Calculated properties

Task: estimate the rVV10 result for Ga₄TeSe₃ (space group Pm, monoclinic).
Answer: average volume per atom 27.3 Å^3/atom

Task: estimate the LDA result for Ta2CuAl5 (space group P4/mmm).
Answer: average DOS within approximately ±0.2 eV of the Fermi level 0.508 states/eV per atom

Q: What does PBEsol give for NaLi₃Sn₂O₆ (space group P1, triclinic)?
A: The heat of formation is -1.82 eV per atom.

Task: estimate the r2SCAN result for hole self-trapping in keutschite (AgCu₂AsS₄) (remark: no self-trapped carrier was found).
Answer: self-trapping energy E_ST 0.00 eV

Q: What does HSE06 give for the (010) Ag₂TeS₃ surface (space group Cc, monoclinic) (5.7 Å film)?
A: The γ_surf is 0.15 J/m².

Task: estimate the r2SCAN+rVV10 result for La₄Pd₃Te₈ (space group P-4m2, tetragonal).
Answer: closest Pd–Te contact distance 2.70 angstrom, closest La–Pd contact distance 3.22 angstrom and nearest-neighbour Te–Te distance 3.23 angstrom

Q: What does r2SCAN give for Sr₃Al₂HfO₉ (space group P-3m1, trigonal)?
A: The modulus of the hafnium nuclear quadrupole coupling e²Qq/h is 433 MHz and the highest-frequency Hf NQR line is 92.7 MHz.

Q: What does r2SCAN give for HoTm₆S₈ (space group Fm-3m, cubic) (remark: 4f moments left out)?
A: The total magnetic moment per atom is 0.00 μB per atom.

Q: What does WC give for CoAuCu (space group P3m1, trigonal)?
A: The total magnetic moment per atom is 0.57 μB per atom.

Task: estimate the r2SCAN result for LaAgO₂ (space group R-3m, rhombohedral).
Answer: bulk/shear modulus ratio 4.28, P-wave velocity V_P 4.67 km/s, sound velocity v_T (shear mode) 1.97 km/s, average acoustic velocity 2.23 km/s, Debye temperature 247 K and theoretical minimum κ_L 0.66 W/(m·K)

Task: estimate the SevenNet-l3i5 (machine-learned potential) result for the (101) Sc₃Pd₂ surface (space group P4/mmm, tetragonal) (12.8 Å film).
Answer: γ_surf 1.14 J/m²

Q: What does r2SCAN+rVV10 with HSE06 band edges give for monolayer ZrNCl on Pt3Sn(111) (remark: this method failed a lab check: a barrier's change between two contacts, against spectra)?
A: The electron barrier height is 0.385 eV and the hole barrier height is 2.497 eV.

Task: estimate the r2SCAN result for Rb₂Cu(H₂P₂O₇)₂·2H₂O (space group P-1, triclinic) (remark: without LO-TO splitting).
Answer: highest optical phonon frequency at Γ 3597 cm⁻¹

In experiments on NpSe (Fm-3m), the ordered moment is 1.3 μB (for Np).
Task: estimate the LDA+SOC result for NpSe (space group Fm-3m).
Answer: average DOS within approximately ±0.2 eV of the Fermi level 3.013 states/eV per atom, largest local spin magnetic moment μ_spin 2.947 Bohr magnetons and magnitude of the largest atomic orbital magnetic moment 3.042 Bohr magnetons

Task: estimate the r2SCAN+rVV10 with dielectric-dependent hybrid r2SCAN band edges result for tetragonal AlGaAs₂(100) [zincblende (110)] deposited on tetragonal AlInP₂(100) [zincblende (110)] (remark: not checked against measurements).
Answer: valence band discontinuity ΔE_v (positive if higher in AlGaAs₂) 0.43 eV and conduction band discontinuity ΔE_c (positive if higher in AlGaAs₂) -0.09 eV

Task: estimate the HSE06 + SOC result for hole-type charge carriers in NaIO₂F₂ (space group Cmcm, orthorhombic).
Answer: maximum PF/τ at room temperature 47 ×10¹⁰ W/(m K² s), maximum PF/τ at 600 K 66 ×10¹⁰ W/(m K² s) and maximum PF/τ at 900 K 72 ×10¹⁰ W/(m K² s)